Simulation summary

MgNi2O4 (Cmcm), neutral missing Ni atom, supercell size: 42 atoms
functional: r2SCAN+rVV10
remark: doubtful: the average over energy may be far from the value at the Fermi level itself, and can even change the other way
spin polarisation near the Fermi level: 60.42 %

ordered Mg0.5Zn0.5O (P3m1), temperature: 300
functional: r²SCAN
lattice thermal conductivity in its best direction at 300 K by the Boltzmann equation in r2SCAN: 50.03 W/(m K)
mean lattice thermal conductivity with one isotope of each element at 300 K by the Boltzmann equation in r2SCAN: 49.18 W/(m K)
share of the heat-carrying phonons' scattering that is by four-phonon collisions at 300 K by the Boltzmann equation in r2SCAN: 6.9 %
free path beyond which half of the heat is carried at 300 K by the Boltzmann equation in r2SCAN: 80.1 nm
lattice thermal conductivity along a at 300 K by the Boltzmann equation in r2SCAN: 50.03 W/(m K)
lattice thermal conductivity along b at 300 K by the Boltzmann equation in r2SCAN: 50.03 W/(m K)

O2PtY2 (I4/mmm)
functional: SevenNet-l3i5 (machine-learned potential)
elastic constant C44: 5.64 GPa
Poisson's ratio (Hill average): 0.376

FeHf6Sb2 (P-62m)
functional: r²SCAN
theoretical band gap with spin-orbit coupling: 0.00 eV

CH8BN (Pnma)
functional: r2SCAN+rVV10
hole mass (along b): 1.1 m_e
hole mass (along c): 8.8 m_e
hole mass (along a): 8.9 m_e

Cr3Si5Ti3 (C2/m)
functional: r²SCAN
largest spin moment within a sphere: 1.33 μB
best other order less best altermagnet: -14 meV per magnetic atom

NaCl-type IRb
functional: PBEsol
isotropic shear modulus: 5.30 GPa
isotropic Young's modulus: 13.7 GPa
isotropic Poisson's ratio: 0.294
elastic constant C11: 27.4 GPa
elastic constant C12: 2.9 GPa
elastic constant C13: 2.9 GPa
experiment: shear modulus = 5 GPa, Young's modulus = 13.04 GPa (NaCl structure, polycrystal, 298 K, Voigt-Reuss-Hill average of single-crystal constants, from single-crystal elastic constants), Poisson's ratio = 0.309 (298.15 K), C11 = 25.56 GPa (cubic, single crystal, 300 K), C12 = 3.82 GPa (cubic, single crystal, 300 K)

RaPb(SO4)2 (Pmc21)
functional: r²SCAN
field gradient Vzz (Ra): -24.6 ×10²¹ V/m²
field gradient's asymmetry (Ra): 0.11
field gradient Vzz (Pb): -1.74 ×10²¹ V/m²
field gradient's asymmetry (Pb): 0.73